The first ionization potential is 578 kJ/mol for Cm, 598 kJ/mol for Bk, 606 kJ/mol for Cf and 614 kJ/mol for Es.